BaSrO₂ (P6̄m2), (1+1) SL
functional: PBEsol
cell volume per atom: 18.2 Å3/atom

Tl₂BaO₂ (R3̄m)
functional: r2SCAN+rVV10
cell volume per atom: 22.2 Å3/atom

Bi₂Sn₃Sb₆ (R3m)
functional: PET-MAD-S 1.6 (machine-learned potential)
cell volume per atom: 31.2 Å3/atom

La₂Be₂O₅ (C2/c)
functional: r2SCAN
cell volume per atom: 11.4 Å3/atom

TiVO₄ (C2)
functional: r2SCAN+U
cell volume per atom: 11.2 Å3/atom

Ca₃Bi₂Te₆ (R3̄m)
functional: r2SCAN+rVV10
cell volume per atom: 33.6 Å3/atom

Ni₂Mn₃O₈ (C2/m)
functional: r2SCAN+U+rVV10
cell volume per atom: 9.8 Å3/atom

TaWSi₂C₄ (P3m1)
functional: AM05
cell volume per atom: 11.7 Å3/atom

Cs₂CaMgP₂ (P4̄m2)
functional: r2SCAN+rVV10
cell volume per atom: 31.1 Å3/atom

FePtO₃ (R3̄)
functional: r2SCAN+U
cell volume per atom: 11.1 Å3/atom

ZrNi₂Ga₄ (Pnma)
functional: r2SCAN
cell volume per atom: 14.7 Å3/atom

zinc-blende GaSb (F4̄3m), (001)-plane biaxial strain: -1.6%
functional: LDA
cell volume per atom: 27.7 Å3/atom

NaCrTiS₄ (Cm)
functional: r2SCAN
cell volume per atom: 20.4 Å3/atom

ThTi6N2 (P-421m)
functional: r2SCAN
cell volume per atom: 15.8 Å3/atom

SrVOSe₂ (C2/m)
functional: r2SCAN
cell volume per atom: 19.5 Å3/atom

Y₄CON₂ (R3̄m)
functional: PBEsol
cell volume per atom: 14.7 Å3/atom

Ba₂GaSe₄ (P2₁/c)
functional: BLYP
cell volume per atom: 34.0 Å3/atom

BaSrAg₄ (Immm)
functional: HISS
cell volume per atom: 29.4 Å3/atom

RbCuZrS3 (Cmcm)
functional: HSEsol
cell volume per atom: 22.0 Å3/atom

SOF₂ (Pmn2₁)
functional: HSE06+D3
cell volume per atom: 17.3 Å3/atom

Na8As2S (C2/m)
functional: r2SCAN
cell volume per atom: 23.7 Å3/atom

LaRu2Ge2 (I4/mmm)
functional: r2SCAN
cell volume per atom: 18.8 Å3/atom

CaLaAlGeN₄ (P2₁)
functional: HSE06
cell volume per atom: 13.5 Å3/atom

ZrTa (P4/nmm)
functional: r2SCAN
cell volume per atom: 20.6 Å3/atom

Rh₂CoPtAl₄ (R3̄m), (0001)-plane biaxial strain: -2%
functional: PBEsol
cell volume per atom: 12.7 Å3/atom

K2U7O22 (Pbam)
functional: r2SCAN
cell volume per atom: 16.0 Å3/atom
observed: volume = 15.79 Å³/atom (diffraction)

Zr2TaRu6In3 (Cmmm)
functional: HSE06
cell volume per atom: 16.4 Å3/atom

MgTiPtCu (F4̄3m)
functional: r2SCAN
cell volume per atom: 15.0 Å3/atom

Y₄ZnGa₃ (Pmm2)
functional: r2SCAN
cell volume per atom: 23.9 Å3/atom

MnRe2O8 (P-3m1), +1.5% biaxial strain in the (0001) plane
functional: rVV10
remark: not the ground state
cell volume per atom: 16.0 Å3/atom

Fe₁₀CoPd (C2/m), +2% uniaxial deformation along [010]
functional: r2SCAN
cell volume per atom: 12.1 Å3/atom

HfTa5Al2 (P-4m2)
functional: r2SCAN
cell volume per atom: 17.8 Å3/atom